First-principles data

1. Ba2MnCd2As2O2 [I4/mmm, tetragonal]: r²SCAN density ρ 6.46 g/cm3, E_coh per atom 3.83 eV/atom
2. Cs3Sc2Cl9 [R-3c, rhombohedral]: r2SCAN+rVV10 density ρ 3.28 g/cm3, decomposition energy ΔE_d (compound minus competing phases) -47 meV atom⁻¹, E_coh per atom 4.16 eV/atom
3. Cu2MgSiS4 [Pmn2_1, orthorhombic]: r²SCAN volume 18.6 Å³/atom; vs experimental value: volume = 18.83 Å³/atom (293 K, diffraction)
4. Ca5Sb2O2 [P4/mmm]: r2SCAN+rVV10 density ρ 3.80 g/cm3, decomposition energy ΔE_d (compound minus competing phases) 68 meV atom⁻¹, E_coh per atom 4.61 eV/atom
5. HfWC(11-20) surface [P3m1, trigonal], t_film = 7.7 Å: LDA (remark: doubtful: it includes the strain energy of another functional's geometry) surface energy per unit area 3.35 J m-2
6. indium monophosphide: HSE calculated lowest direct bandgap 1.37 eV, density ρ 4.71 g/cm3, decomposition energy ΔE_d (compound minus competing phases) -260 meV atom⁻¹; vs experimental value: band gap = 1.35 eV (cubic (-43m)), density = 4.78 g/cm³ (zincblende)
7. ordered In0.5Sc0.5N [P-4m2, tetragonal], using the InGaN2 cell parameters: B3LYP calculated VBM–CBM gap 3.05 eV
8. ordered HfNiSn0.25Ge0.75 [P-43m, cubic]: PET-OMAD-S (machine-learned potential) volume 16.8 Å³/atom
9. trititanium aluminide [I4/mmm, tetragonal]: GGA-PBE total magnetic moment per atom 0.00 μ_B/atom
10. Li4Zn5Si3 [P-6m2]: r2SCAN+rVV10 calculated VBM–CBM gap 0.00 eV
11. Na2MnKrI4 [I-42m]: r²SCAN enthalpy of formation -0.98 eV/atom
12. ordered Mg0.25Zn0.75Te0.25S0.75 [Cm, monoclinic]: r2SCAN+rVV10 density ρ 4.16 g/cm3, decomposition energy ΔE_d (compound minus competing phases) 73 meV atom⁻¹, E_coh per atom 3.30 eV/atom